{"compound": "PdZn2", "space_group": "Fm-3m", "method": "r²SCAN-L", "formation enthalpy [eV atom⁻¹]": -0.2}
{"compound": "HgUI4", "space_group": "C2/c, No. 15", "method": "r²SCAN+rVV10", "average QTAIM atomic volume of Hg [Å^3]": 38.3, "average QTAIM atomic volume of U [Å^3]": 22.2, "average QTAIM atomic volume of I [Å^3]": 48.0}
{"compound": "Ga4PAsSb2", "space_group": "Pmm2, No. 25", "method": "PET-OMat-S (machine-learned potential)", "incompressibility [GPa]": 54}
{"compound": "TaNbSe4", "space_group": "P-6m2, No. 187", "method": "r²SCAN+rVV10", "DOS at the Fermi level (SOC included) [per eV per atom]": 0.35}
{"compound": "SrYAu2Ga4", "space_group": "Amm2", "method": "r2SCAN", "principal component of the electric field gradient at the strontium site [×10²¹ V/m²]": 3.32, "η of the EFG at Sr": 0.18, "modulus of the strontium nuclear quadrupole coupling e²Qq/h [MHz]": 24.5, "highest-frequency Sr NQR line [MHz]": 4.07, "principal component of the electric field gradient at the yttrium site [×10²¹ V/m²]": 2.64, "η of the EFG at Y": 0.47}
{"compound": "CsRbCa2Sb2", "space_group": "P4mm", "method": "r2SCAN", "remark": "doubtful", "directionally averaged hole effective mass (harmonic mean) [m₀]": 2.800}
{"compound": "Al4B3Sb3As4", "space_group": "R3m, No. 160", "method": "PET-MAD-S 1.6 (machine-learned potential)", "second-order elastic constant C44 [GPa]": 42.17, "ν (Hill average)": 0.237, "empirically predicted hardness HV [GPa]": 7.150, "vL (polycrystal) [km s⁻¹]": 5.517, "transverse elastic wave velocity in the polycrystal [km s⁻¹]": 3.237, "Debye temperature from elastic constants [K]": 386.4}
{"compound": "non-crystalline InSbTeSe (atomic ratio In:Sb:Te:Se = 11:57:18:14)", "method": "r²SCAN+rVV10", "remark": "a learned potential made the glass; its conductivities tend to be high", "Cahill-Pohl lower limit to the thermal conductivity at 300 K [W/(m·K)]": 0.29, "high-temperature limit of the Cahill-Pohl minimum thermal conductivity [W/(m·K)]": 0.30, "longitudinal sound velocity [km s⁻¹]": 2.55, "transverse speed of sound [km s⁻¹]": 1.41}
{"compound": "Tl2PdCl4", "space_group": "P4/mmm, No. 123", "method": "r²SCAN and r²SCAN+rVV10", "maximum polar-mode LO frequency ωLO [1/cm]": 326}
{"compound": "La6Sn3O2", "space_group": "I4/mmm, No. 139", "system": "(101)-oriented surface, outermost layer La, subsurface O", "method": "r2SCAN", "work function [eV]": 2.2}
{"compound": "M'-LuTaO4", "system": "interstitial Lu (Lu_i)", "method": "HSE06", "(+2/+3) charge transition level above the VBM [eV]": 4.26, "(+2/+3) charge transition level below the CBM [eV]": 1.49, "(+1/+2) charge transition level above the VBM [eV]": 4.48, "(+1/+2) charge transition level below the CBM [eV]": 1.27}
{"compound": "C10H7N3O", "space_group": "P-1", "method": "r²SCAN+rVV10", "nearest-neighbour H–N distance [Å]": 1.02, "nearest-neighbour C–H distance [Å]": 1.08, "nearest-neighbour C–N distance [Å]": 1.16, "nearest-neighbour C–O distance [Å]": 1.35, "C–C nearest-neighbor distance [Å]": 1.39}
{"compound": "Fr2LiAlP2", "space_group": "Ibam, No. 72", "method": "r²SCAN+rVV10", "in-plane electron mass [m₀]": 0.24, "electron density-of-states effective mass [m₀]": 0.27, "CB effective density of states at 300 K [per cm³]": 3.5e+18, "spacing of the two lowest CBs [eV]": 0.05, "valence-band hole effective mass [m₀]": 2.6, "in-plane hole effective mass [m₀]": 1.7}
{"compound": "Ni2Ru4Pt3", "space_group": "C2/m, No. 12", "method": "r2SCAN", "colour parameter L*": 90, "a* value": 0.00, "colour coordinate b*": 1, "colour coordinate C* (CIELAB)": 1}
{"compound": "BiGa2RuO8", "space_group": "Cmmm, No. 65", "method": "r2SCAN", "√⟨u_a²⟩ of Bi at 298 K [Å]": 0.054, "√⟨u_b²⟩ of Bi at 298 K [Å]": 0.071, "rms displacement of Bi along c at 298 K [Å]": 0.049, "√⟨u_a²⟩ of Ga at 298 K [Å]": 0.073, "√⟨u_b²⟩ of Ga at 298 K [Å]": 0.061, "rms displacement of Ga along c at 298 K [Å]": 0.061}
{"compound": "SrWON2", "space_group": "P1, No. 1", "system": "C on the O site (CO), Wyckoff site 1a, x = 0.25, y = 0.75, z = 0.27", "method": "r²SCAN with HSE06 band edges", "(+3/+4) charge transition level above the VBM [eV]": 0.93}
{"compound": "rutile TiO2", "space_group": "P42/mnm", "system": "interstitial H next to interstitial H", "method": "HSE06", "remark": "sensitive to the host's soft mode", "metastable (+1/+2) charge transition level above the VBM [eV]": 3.18, "metastable (+1/+2) charge transition level below the CBM [eV]": 0.21, "metastable (0/+1) charge transition level above the VBM [eV]": 3.13, "metastable (0/+1) charge transition level below the CBM [eV]": 0.26}
{"compound": "Bi6SnO12", "space_group": "R-3, No. 148", "method": "r2SCAN", "plasma frequency ωp [eV]": 0.95, "Fermi-surface rms average of vF [×10⁵ m/s]": 1.11, "electrical resistivity times electron MFP [×10⁻¹⁶ Ω m²]": 65.7, "lowest plasma frequency ωp [eV]": 0.80, "maximum plasma energy ħω_p [eV]": 1.02, "product of resistivity and electron mean free path along the most favourable axis [×10⁻¹⁶ Ω m²]": 59.4}
{"compound": "FrBiSe2", "space_group": "R-3m, No. 166", "method": "r²SCAN+rVV10", "formation enthalpy [eV atom⁻¹]": -0.9}
{"compound": "GdPdPtIn", "space_group": "P63mc, No. 186", "system": "155Gd Mössbauer spectrum", "method": "r2SCAN", "Gd Mössbauer isomer shift with respect to a source in SmPd3 [mm/s]": 0.30, "Gd Mössbauer quadrupole coupling constant e²qQ [mm/s]": -3.89, "principal component of the electric field gradient at the gadolinium site [×10²¹ V/m²]": -8.83, "η of the EFG at Gd": 0.00}
{"compound": "Ag7TaS6", "space_group": "Cm, No. 8", "method": "r2SCAN", "principal component of the electric field gradient at the tantalum site [×10²¹ V/m²]": -10.9, "η of the EFG at Ta": 0.86, "modulus of the tantalum nuclear quadrupole coupling e²Qq/h [MHz]": 836, "highest-frequency Ta NQR line [MHz]": 165}
{"compound": "BaSr5Mg4", "space_group": "P4/mmm, No. 123", "method": "r2SCAN", "principal component of the electric field gradient at the barium site [×10²¹ V/m²]": -5.81, "η of the EFG at Ba": 0.00, "modulus of the barium nuclear quadrupole coupling e²Qq/h [MHz]": 33.1, "highest-frequency Ba NQR line [MHz]": 16.6}
{"compound": "La5AuIn4", "space_group": "P4/mmm, No. 123", "method": "r2SCAN", "⟨q_Bader⟩(La) [e]": 1.24, "⟨q_Bader⟩(Au) [e]": -1.48, "⟨q_Bader⟩(In) [e]": -1.18}
{"compound": "Cd(CH4N2S)2(SCN)2·2H2O", "space_group": "P-1, No. 2", "system": "missing H atom (VH), 2i site at (0.07, 0.38, 0.34), in equilibrium with the host's decomposition products", "method": "r²SCAN+rVV10 with HSE06 band edges", "remark": "further charges may be stable", "defect formation enthalpy with the Fermi energy at midgap [eV]": 1.17}
{"compound": "YZn5", "space_group": "P6/mmm, No. 191", "method": "r2SCAN", "λep": 0.40, "relative contribution of the three lowest phonon branches to λ [%]": 35, "superconducting Tc [K]": 0.22, "superconducting Tc from anisotropic theory [K]": 0.25, "McMillan Tc [K]": 0.25, "Allen–Dynes Tc [K]": 0.25}
{"compound": "Zn3STe2", "space_group": "Cmc21, No. 36", "method": "HSE06", "computed minimum direct band gap [eV]": 2.546}
{"compound": "FePdSnGeS4", "space_group": "P21, No. 4", "method": "r²SCAN+rVV10", "formation enthalpy [eV atom⁻¹]": -0.5}
{"compound": "non-crystalline GeAsTe (atomic ratio Ge:As:Te = 7:29:64)", "method": "a learned potential", "mass density ρm [g/cm3]": 5.382, "number of atoms per unit volume [atoms/nm³]": 29.880, "average coordination number": 2.589}
{"compound": "MnGaGe", "space_group": "P4/nmm", "method": "r2SCAN", "net spin moment [μ_B/atom]": 0.0, "expt.": "net moment 0.553 μB/atom (at 4.2 K, from the saturation magnetisation)"}
{"compound": "TaNbMo2", "space_group": "Pmmm", "system": "-2% biaxial strain in the (010) plane", "method": "PBEsol", "computed band gap [eV]": 0.0}
{"compound": "NiMoF6", "space_group": "R-3, No. 148", "system": "ε_[0001] = -1.2%, uniaxial", "method": "HSE06", "net spin moment [μ_B/atom]": 0.0}
{"compound": "amorphous Ta77Si23 oxide", "method": "r²SCAN+rVV10", "remark": "a learned potential made the glass", "average Born effective charge of O [e]": -2.32, "average Born effective charge of Si [e]": 4.02, "average Born effective charge of Ta [e]": 5.99}